1. InN: PBEsol on HSE06 bands with spin–orbit coupling electron mobility at 300 K (mean over directions) 4976 cm²/(V s), electron mobility at 300 K (in the basal plane) 5190 cm²/(V s), electron mobility at 300 K (along c) 4547 cm²/(V s), electron mobility at 300 K (along the stress) 5190 cm²/(V s), electron mobility at 300 K (across the stress, on average) 4869 cm²/(V s), hole mobility at 300 K (mean over directions) 51.74 cm²/(V s); vs experimental value: electron mobility = 3200 cm²/(V s) (wurtzite, 298 K, low doping), electron mobility = 3200 cm²/(V s) (wurtzite), hole mobility = 30 cm²/(V s) (wurtzite, 300 K)
2. rock salt SeSr, uniaxial [001] strain of +1.5%: PBEsol on HSE06 bands with spin–orbit coupling electron mobility at 300 K (mean over directions) 51.08 cm²/(V s), electron mobility at 300 K (along the stress) 52.21 cm²/(V s), electron mobility at 300 K (across the stress, on average) 50.51 cm²/(V s)
3. AlGaP₂ (P-4m2): PBEsol on HSE06 bands with spin–orbit coupling electron mobility at 300 K (mean over directions) 232.0 cm²/(V s), electron mobility at 300 K (in the basal plane) 181.2 cm²/(V s), electron mobility at 300 K (along c) 333.6 cm²/(V s), hole mobility at 300 K (mean over directions) 134.4 cm²/(V s), hole mobility at 300 K (in the basal plane) 137.2 cm²/(V s)
4. cubic BP, strained +2.25% in shear between [110] and [001]: PBEsol on HSE06 bands with spin–orbit coupling electron mobility at 300 K (mean over directions) 928.2 cm²/(V s), hole mobility at 300 K (mean over directions) 2667 cm²/(V s); vs experimental value: unstrained BP (adamantine, F-43m): hole mobility = 500 cm²/(V s) (300 K, Hall mobility); unstrained BP (zincblende, F-43m): electron mobility = 40 cm²/(V s) (300 K, approximate)
5. rock salt SSr (Fm-3m), at p = 8 GPa: PBEsol on HSE06 bands with spin–orbit coupling electron mobility at 300 K (mean over directions) 91.92 cm²/(V s), hole mobility at 300 K (mean over directions) 38.04 cm²/(V s)
6. MgO₃Zn₂ (I-4m2): PBEsol on HSE06 bands with spin–orbit coupling electron mobility at 300 K (mean over directions) 211.3 cm²/(V s), electron mobility at 300 K (in the basal plane) 210.2 cm²/(V s), electron mobility at 300 K (along c) 213.5 cm²/(V s), electron mobility at 300 K (along the stress) 213.5 cm²/(V s), electron mobility at 300 K (across the stress, on average) 210.2 cm²/(V s)
7. rutile SnO2 (P42/mnm), at 6 GPa: PBEsol on HSE06 bands with spin–orbit coupling electron mobility at 300 K (mean over directions) 298.5 cm²/(V s), electron mobility at 300 K (in the basal plane) 253.4 cm²/(V s), electron mobility at 300 K (along c) 388.7 cm²/(V s); vs experimental value: SnO2 (P42/mnm) at ambient pressure: electron mobility = 260 cm²/(V s) (approximate); SnO2 (rutile, P42/mnm) at ambient pressure: electron mobility = 240 cm²/(V s) (single crystal, 300 K, Hall mobility), electron mobility = 250 cm²/(V s)
8. N₂SiZn (P3m1), ε_biax = +2% in the (0001) plane: PBEsol on HSE06 bands with spin–orbit coupling electron mobility at 300 K (mean over directions) 434.8 cm²/(V s), electron mobility at 300 K (in the strained plane, on average) 474.1 cm²/(V s), electron mobility at 300 K (normal to the strained plane) 356.1 cm²/(V s), hole mobility at 300 K (mean over directions) 27.73 cm²/(V s), hole mobility at 300 K (in the strained plane, on average) 35.60 cm²/(V s), hole mobility at 300 K (normal to the strained plane) 11.98 cm²/(V s)
9. zinc blende MgSe (F-43m): PBEsol on HSE06 bands with spin–orbit coupling electron mobility at 300 K (mean over directions) 300.6 cm²/(V s), hole mobility at 300 K (mean over directions) 14.61 cm²/(V s)
10. zinc-blende GaP (F-43m), at 1 GPa: PBEsol on HSE06 bands with spin–orbit coupling electron mobility at 300 K (mean over directions) 284.4 cm²/(V s), hole mobility at 300 K (mean over directions) 245.2 cm²/(V s); vs experimental value: GaP (zincblende, F-43m) at ambient pressure: electron mobility = 150 cm²/(V s) (300 K, intrinsic), hole mobility = 150 cm²/(V s) (300 K)
11. AuCs (Pm-3m), ε_biax = +0.5% in the (001) plane: PBEsol on HSE06 bands with spin–orbit coupling electron mobility at 300 K (mean over directions) 164.0 cm²/(V s), electron mobility at 300 K (in the strained plane, on average) 168.6 cm²/(V s), electron mobility at 300 K (normal to the strained plane) 154.9 cm²/(V s), hole mobility at 300 K (mean over directions) 372.4 cm²/(V s), hole mobility at 300 K (in the strained plane, on average) 367.7 cm²/(V s), hole mobility at 300 K (normal to the strained plane) 381.7 cm²/(V s)
12. GePtZr (F-43m), ε_biax = +2% in the (111) plane: PBEsol on HSE06 bands with spin–orbit coupling electron mobility at 300 K (mean over directions) 57.61 cm²/(V s), electron mobility at 300 K (in the strained plane, on average) 61.20 cm²/(V s), electron mobility at 300 K (normal to the strained plane) 50.43 cm²/(V s), hole mobility at 300 K (mean over directions) 333.8 cm²/(V s), hole mobility at 300 K (in the strained plane, on average) 215.9 cm²/(V s), hole mobility at 300 K (normal to the strained plane) 569.7 cm²/(V s)
13. BeTe (F-43m): PBEsol on HSE06 bands with spin–orbit coupling electron mobility at 300 K (mean over directions) 460.0 cm²/(V s), hole mobility at 300 K (mean over directions) 626.9 cm²/(V s); vs experimental value: hole mobility = 20 cm²/(V s) (zincblende, 298 K)
14. β-GaHO₂: PBEsol on HSE06 bands with spin–orbit coupling electron mobility at 300 K (mean over directions) 180.6 cm²/(V s)
15. MgO₂Zn (P3m1), ε_biax = +0.75% in the (0001) plane: PBEsol on HSE06 bands with spin–orbit coupling electron mobility at 300 K (mean over directions) 176.8 cm²/(V s), electron mobility at 300 K (in the strained plane, on average) 202.4 cm²/(V s), electron mobility at 300 K (normal to the strained plane) 125.5 cm²/(V s)
16. BN (P-6m2), ε_biax = +3% in the (0001) plane: PBEsol on HSE06 bands with spin–orbit coupling electron mobility at 300 K (mean over directions) 27.58 cm²/(V s), electron mobility at 300 K (in the strained plane, on average) 39.31 cm²/(V s), electron mobility at 300 K (normal to the strained plane) 4.109 cm²/(V s), hole mobility at 300 K (mean over directions) 53.24 cm²/(V s), hole mobility at 300 K (in the strained plane, on average) 76.38 cm²/(V s), hole mobility at 300 K (normal to the strained plane) 6.961 cm²/(V s); vs experimental value: BN (cubic, F-43m): hole mobility = 500 cm²/(V s) (300 K, p-type, acceptor concentration 5e18 cm-3); BN (zincblende, F-43m): electron mobility = 200 cm²/(V s) (n-type, highest achieved, donor density 6e16 cm-3)
17. antifluorite Na₂Te, at p = 4 GPa: PBEsol on HSE06 bands with spin–orbit coupling electron mobility at 300 K (mean over directions) 207.4 cm²/(V s)
18. AsGa, uniaxial [110] strain of -1.5%: PBEsol on HSE06 bands with spin–orbit coupling electron mobility at 300 K (mean over directions) 8928 cm²/(V s), electron mobility at 300 K (along the stress) 8920 cm²/(V s), electron mobility at 300 K (across the stress, on average) 8932 cm²/(V s), hole mobility at 300 K (mean over directions) 717.1 cm²/(V s), hole mobility at 300 K (along the stress) 1431 cm²/(V s), hole mobility at 300 K (across the stress, on average) 360.1 cm²/(V s); vs experimental value: unstrained AsGa (F-43m): electron mobility = 8500 cm²/(V s) (300 K, handbook's upper value for pure samples), hole mobility = 400 cm²/(V s) (low field)
19. rock salt CaS (Fm-3m), ε_biax = -0.75% in the (001) plane: PBEsol on HSE06 bands with spin–orbit coupling electron mobility at 300 K (mean over directions) 86.88 cm²/(V s), electron mobility at 300 K (in the strained plane, on average) 86.04 cm²/(V s), electron mobility at 300 K (normal to the strained plane) 88.54 cm²/(V s), hole mobility at 300 K (mean over directions) 36.16 cm²/(V s), hole mobility at 300 K (in the strained plane, on average) 37.59 cm²/(V s), hole mobility at 300 K (normal to the strained plane) 33.30 cm²/(V s)
20. cubic Li₂S, ε_biax = -1.5% in the (110) plane: PBEsol on HSE06 bands with spin–orbit coupling electron mobility at 300 K (mean over directions) 147.4 cm²/(V s), electron mobility at 300 K (in the strained plane, on average) 140.6 cm²/(V s), electron mobility at 300 K (normal to the strained plane) 161.0 cm²/(V s)
21. BGaPSb (P3m1), uniaxial [0001] strain of -1.5%: PBEsol on HSE06 bands with spin–orbit coupling electron mobility at 300 K (mean over directions) 221.6 cm²/(V s), electron mobility at 300 K (along the stress) 66.45 cm²/(V s), electron mobility at 300 K (across the stress, on average) 299.1 cm²/(V s), hole mobility at 300 K (mean over directions) 1905 cm²/(V s), hole mobility at 300 K (along the stress) 813.6 cm²/(V s), hole mobility at 300 K (across the stress, on average) 2450 cm²/(V s)